SrSi2B2O8 (space group Pnma), no spin by r²SCAN → volume 11.1 Å³/atom [lab value: SrSi2B2O8 (Pnma): volume 11.08 Å³/atom (diffraction)]
Tl10SeI8 (space group P1) by GGA-PBE → volume 46.4 Å³/atom
RhCuTi2 (space group P4/mmm) by GGA-PBEsol → volume 14.2 Å³/atom
FeRh3 (space group Pm-3m, no. 221) by r²SCAN → volume 13.5 Å³/atom
BaCuScSe3 (space group Cmcm, no. 63) by r²SCAN → volume 24.1 Å³/atom
cubic zinc telluride, -0.5% biaxial strain in the (001) plane by LAK → volume 29.9 Å³/atom [lab value: unstrained ZnTe (F-43m): volume 28.22 Å³/atom (diffraction)]
TiO2 (space group P42/nmc) by r²SCAN+rVV10 → volume 9.7 Å³/atom [lab value: TiO2 (P42/mnm): volume 10.41 Å³/atom (diffraction)]
Ca2Mg2Zn (space group I4/mmm, no. 139) by GGA-PBEsol → volume 25.8 Å³/atom
N8Pb3Si3 (space group P-6, no. 174) by GGA-PBE → volume 14.2 Å³/atom
Mn2SSe (space group R-3m, no. 166) by r²SCAN → volume 18.5 Å³/atom
Tl2SnTe2 (space group Cm) by r²SCAN+rVV10 → volume 33.1 Å³/atom
AlB2-type TiB2 (space group P6/mmm), +2% biaxial strain in the (0001) plane by GGA-PBE → volume 8.8 Å³/atom [lab value: unstrained TiB2 (P6/mmm): volume 8.55 Å³/atom (diffraction)]
MnNiS2 (space group Cm, no. 8) by HSE → volume 18.5 Å³/atom
Ba3H4N2 (space group R-3m, no. 166) by r²SCAN+rVV10 → volume 17.9 Å³/atom
KMn2N5Ta2 (space group Cmc21, no. 36) by r²SCAN+rVV10 → volume 14.6 Å³/atom
delafossite CuScO2 (space group R-3m) by r²SCAN+rVV10 → volume 12.6 Å³/atom [lab value: volume 12.75 Å³/atom (diffraction)]
F7Fe2Tl (space group Pmc21, no. 26) by r²SCAN+U → volume 14.3 Å³/atom
In3La (space group Pm-3m, no. 221) by r²SCAN → volume 27.2 Å³/atom
In2PN (space group P-4m2) by PET-OMAD-S (machine-learned potential) → volume 20.0 Å³/atom
Bi2CaMn2 (space group P21/m, no. 11) by r²SCAN → volume 26.5 Å³/atom
NiIr3 (space group P4/mmm) by GGA-PBEsol → volume 13.2 Å³/atom
N2NaSb (space group R-3m, no. 166) by r²SCAN → volume 12.4 Å³/atom
rocksalt barium selenide (space group Fm-3m, no. 225), -1% uniaxial strain along [111] by PET-OMat-S (machine-learned potential) → volume 37.2 Å³/atom [lab value: unstrained BaSe (Fm-3m): volume 35.94 Å³/atom (diffraction)]
GaInS3 (space group R32, no. 155) by GGA-PBE → volume 20.8 Å³/atom